{"compound": "W-Nb-Mo compound WNbMo2", "space_group": "P2/m", "method": "MACE-MPA-0 (machine-learned potential)", "wavenumber of the lowest-lying optical phonon at the Brillouin zone centre (negative if imaginary) [cm-1]": 149.5}
{"compound": "hcp Re", "space_group": "P63/mmc", "method": "LDA", "wavenumber of the lowest-lying optical phonon at the Brillouin zone centre (negative if imaginary) [cm-1]": 99.02}
{"compound": "InAl2NAs2", "space_group": "I-4m2", "method": "PET-OMat-S+D3(BJ) (machine-learned potential)", "wavenumber of the lowest-lying optical phonon at the Brillouin zone centre (negative if imaginary) [cm-1]": 52.86}
{"compound": "anti-NiAs-type NbN", "system": "under biaxial strain of +2% in the (0001) plane, other dimensions fixed", "method": "PBEsol", "wavenumber of the lowest-lying optical phonon at the Brillouin zone centre (negative if imaginary) [cm-1]": 156.8, "phonon-induced electrical resistivity parallel to the basal plane at 300 K [μΩ·cm]": 18.20, "ρph(300 K) along c [μΩ·cm]": 14.51, "total EPC strength λ": 0.213, "electronic mean free path ℓ at 300 K [nm]": 13.10, "observed": "unstrained NbN (Fm-3m): electron–phonon coupling constant = 0.906 (by McMillan's formula); unstrained NbN (fcc, Fm-3m): resistivity = 78 μΩ cm; unstrained NbN (phase not stated): resistivity = 58 μΩ cm"}
{"compound": "Ir3Si (iridium silicide)", "space_group": "Pm-3m", "method": "MACE-MPA-0 (machine-learned potential)", "wavenumber of the lowest-lying optical phonon at the Brillouin zone centre (negative if imaginary) [cm-1]": -79.51}
{"compound": "KNaTe", "space_group": "P4/nmm", "method": "LDA", "wavenumber of the lowest-lying optical phonon at the Brillouin zone centre (negative if imaginary) [cm-1]": 60.41, "mean high-frequency relative permittivity": 4.471, "direction-averaged n(0)": 2.115}
{"compound": "hcp Cd", "space_group": "P63/mmc", "system": "+4.5% shear strain between [0001] and [11-20]", "method": "PBEsol", "wavenumber of the lowest-lying optical phonon at the Brillouin zone centre (negative if imaginary) [cm-1]": 37.21, "total EPC strength λ": 0.498, "electronic mean free path ℓ at 300 K [nm]": 14.26, "observed": "unstrained Cd (P63/mmc): electron–phonon coupling constant = 0.38 (by McMillan's formula, inverted McMillan formula from Tc and the Debye temperature)"}
{"compound": "Ta-W-Mo compound TaWMo2", "space_group": "P2/m", "method": "EAM (force field)", "wavenumber of the lowest-lying optical phonon at the Brillouin zone centre (negative if imaginary) [cm-1]": 107.9}